Computed values

cubic ordered Cd$_{0.25}$Zn$_{0.75}$O (P$\bar{4}$3m, #215) was studied in HSE06@PBE, where its calculated energy band gap equals 1.95 eV. Measurements on Cd0.25Zn0.75O (alloy, P63mc) find a band gap of 2.46 eV (film, near-band-edge luminescence).
Within r2SCAN, purple plague (AuAl$_2$) (pressurized to 2.5 GPa) is found to have an e-ph coupling constant of 0.341 and an electron mean free path (EMFP) at room temperature of 18.98 nm.
cubic SnTh$_2$Po (Fd$\bar{3}$m, #227) was studied in r2SCAN, where its mean atomic volume equals 34.1 Å³/atom.
Within r2SCAN, nickeline (nickel arsenide) (pressurized to 15 GPa) is found to have a DOS near E$_F$ (about ±0.2 eV) of 0.389 states/eV per atom, an average Fermi velocity of 6.687 10⁵ m/s, a polarization-averaged intraband plasma energy of 6.993 eV, a bare in-plane plasma frequency ω$_p$,ab of 6.859 eV, a c-axis Drude plasma frequency of 7.253 eV and a bulk resistivity × MFP, directional mean of 8.577 10⁻¹⁶ Ω m².
Within r2SCAN+rVV10, monoclinic HgLaI$_5$ (Pm, #6) is found to have an electron density-of-states effective mass of 0.59 m0, a lightest principal electron mass of 0.30 m0, an electron effective mass in the heaviest direction of 1.00 m0, a vertical energy gap from the conduction band edge to the next band up of 0.80 eV, a valence-band DOS effective mass of 1.54 m0 and a lowest hole effective mass in any crystal direction of 0.32 m0.
Within HSE06, zincblende boron phosphide is found to have a calculated energy band gap of 2.10 eV. When BP (F-43m) is measured, the band gap is 2.1 eV (zincblende, 300 K).
hexagonal Ir$_3$Ru$_2$ReLi$_2$ (P$\bar{6}$m2, #187) was studied in r2SCAN, where its mean atomic volume equals 13.8 Å³/atom.
BAs (dopant: Be, doping density: 10^18.75/cm³, growth: 900 °C at anion share 1) was studied in VASP (PBEsol with hybrid band edges), where its log₁₀ of the valence-band hole concentration in cm⁻³ equals 18.75, its base-10 logarithm of the equilibrium solubility in cm⁻³ equals 19.22 and its chemical-potential supersaturation equals -0.222 eV.
Within PET-MAD-S 1.6 (machine-learned potential), TiSiC2 (P3m1) (+2.25% uniaxial strain along [11-20]) is found to have a mean atomic volume of 11.8 Å³/atom.
Within r2SCAN, rhombohedral sodium magnesium hydride (R$\bar{3}$, #148) is found to have a ΔE$_f$ of -0.28 eV/atom. Experimentally, NaMgH3 (Pnma) has a formation enthalpy of -145 kJ/mol (from hydrogen's equilibrium pressures).
cubic GaPt (Pm$\bar{3}$m, #221) was studied in r2SCAN, where its mass density equals 14.82 g/cm³, its atomization energy per atom equals 4.75 eV/atom and its electronic DOS g(E$_F$) equals 0.345 per eV per atom.
orthorhombic Bi$_3$Ca$_2$SrCs$_3$ (Pmmn, #59) was studied in PBE, where its mass density equals 4.58 g/cm³, its ΔE vs. competing phases equals 5 meV per atom and its atomization energy per atom equals 2.42 eV/atom.
Within PBEsol, tetragonal Ru$_2$TaTi (P4/mmm, #123) is found to have a Debye temperature from elastic constants of 357.1 K.
rhombohedral scandium oxyfluoride (R$\bar{3}$m, #166) was studied in r2SCAN, where its ΔE$_f$ equals -4.00 eV/atom.
cubic carbon (Fd$\bar{3}$m, #227) (pressurized to 8 GPa) was studied in PBE, where its bulk modulus B$_0$ equals 463 GPa. In experiments on C (diamond, Fd-3m) at ambient pressure, the bulk modulus is 420 GPa (single crystal).
LiScS2 (R-3m) was studied in LDA, where its electron band mass equals 0.52 m0.